We ran r2SCAN on TmNiAl4 in Cmcm and found that its (ρλ)_max (worst transport axis) is 35.5 ×10⁻¹⁶ Ω m².

We ran r2SCAN+rVV10 on LiBeGaCl₄ in P2₁/m and found that its ΔH_f is -1.5 eV per atom.

When NbNO in I4₁md is calculated with PBEsol, the volume per atom is 13 Å³/atom. Experimentally, NbNO (P21/c) has a volume of 10.65 Å³/atom (diffraction).

We ran r2SCAN on ZnPtF₅ in C2/c and found that its magnitude of m_s(Pt) with SOC is 0.38 Bohr magnetons.

We ran r2SCAN on a dilute solid solution of gallium in ScZrN₂ in P4/mmm (remark: it replaces Sc) and found that its dissolution enthalpy under solute-saturated conditions is 1.92 eV and its volume change ΔV is -2.4 Å³ per solute atom.

We ran optB88-vdW on LiVF6 in C2/m and found that its theoretical E_g is 3.0 eV.

When CeMgAg in P-62m is calculated with r2SCAN (remark: the magnetic order is undecided), the magnetization M is 0.5 μB/atom.

When a palladium-on-calcium antisite (Pd_Ca) in CaPdP₂O₇ in Imma (Δμ at the growth limit of lowest defect ΔH_f) is calculated with r2SCAN with HSE06 band edges (remark: further charges may be stable), the ΔE_f(q = 0) with the Fermi energy at the VBM is 0.45 eV and the ΔE_f(q = -1) with the Fermi energy at the VBM is 1.91 eV.